Q: What does linear response in PBEsol give for Nb$_{2}$RuH [I4/mcm]?
A: The λ is 1.04.

Task: estimate the linear response in PBEsol result for Ti$_{2}$SiC MAX phase.
Answer: λ 0.30

Task: estimate the linear response in PBEsol result for Y$_{2}$Ru$_{2}$In [P4/mbm].
Answer: λ 0.74

Task: estimate the linear response in PBEsol result for KPb2 [P63/mmc].
Answer: λ 0.63

Task: estimate the linear response in PBEsol result for PtB [P-3m1].
Answer: λ 0.10

Task: estimate the linear response in PBEsol result for Sc$_{2}$BeZn [Fm-3m].
Answer: λ 0.40

Task: estimate the linear response in PBEsol result for LuCoGa$_{5}$ [P4/mmm].
Answer: λ 0.25

Task: estimate the linear response in r2SCAN result for Mg$_{3}$B$_{4}$ [Immm].
Answer: λ 0.28

Q: What does linear response in PBEsol give for D022 HfGa3 [I4/mmm]?
A: The λ is 0.27.

Task: estimate the linear response in PBEsol result for PdSbAs [P2$_{1}$3].
Answer: λ 0.26

Task: estimate the linear response in PBEsol result for Au2TlSb [P-6m2].
Answer: λ 0.55

Task: estimate the linear response in PBEsol result for SrCoSn3 [I4mm].
Answer: λ 0.31

Task: estimate the linear response in PBEsol result for OsBe$_{2}$ [Fd-3m].
Answer: λ 0.52

Q: What does linear response in PBEsol give for LiLuHg6 [P-6m2]?
A: The λ is 0.62.

Task: estimate the linear response in r2SCAN result for CaTi$_{3}$Bi$_{4}$ [Fmmm].
Answer: λ 0.24

Task: estimate the linear response in PBEsol result for BaMg$_{2}$ [Fd-3m].
Answer: λ 0.88

Task: estimate the linear response in PBEsol result for Na$_{2}$Ra [P6$_{3}$/mmc].
Answer: λ 0.16

Task: estimate the linear response in PBEsol result for LaLuHg2 [Fm-3m].
Answer: λ 0.79

Task: estimate the linear response in PBEsol result for Ta2NbGaB4 [P3m1].
Answer: λ 0.39

Task: estimate the linear response in PBEsol result for MoTcRh2 [I-4m2].
Answer: λ 0.81

Task: estimate the linear response in r2SCAN result for rock-salt SnP [Fm-3m].
Answer: λ 0.56

Task: estimate the linear response in PBEsol result for ScMg$_{4}$ [R-3m].
Answer: λ 0.30

Task: estimate the linear response in PBEsol result for ZrW$_{2}$ [Fd-3m].
Answer: λ 0.22

Task: estimate the linear response in r2SCAN result for LiBe$_{2}$P$_{2}$ [P-3m1].
Answer: λ 0.73

Task: estimate the linear response in PBEsol result for LaSi2 [P6/mmm].
Answer: λ 0.94

Q: What does linear response in PBEsol give for NaCl-type ScO?
A: The λ is 1.03.

Measurements on LuPd2Sn (Fm-3m) find an electron–phonon coupling constant of 0.58 (polycrystal, by McMillan's formula, inverted McMillan formula from Tc and the Debye temperature).
Task: estimate the linear response in PBEsol result for Heusler LuPd$_{2}$Sn.
Answer: λ 0.74

Task: estimate the linear response in PBEsol result for AuTl$_{2}$ [I4/mcm].
Answer: λ 0.86

Q: What does linear response in PBEsol give for ThCoP [I41md]?
A: The λ is 0.43.

Q: What does linear response in PBEsol give for Cu3AlS4 [P-43m]?
A: The λ is 0.33.

Task: estimate the linear response in PBEsol result for ZrTiN [Imma].
Answer: λ 0.26

Task: estimate the linear response in PBEsol result for RhHg$_{4}$ [Im-3m].
Answer: λ 0.67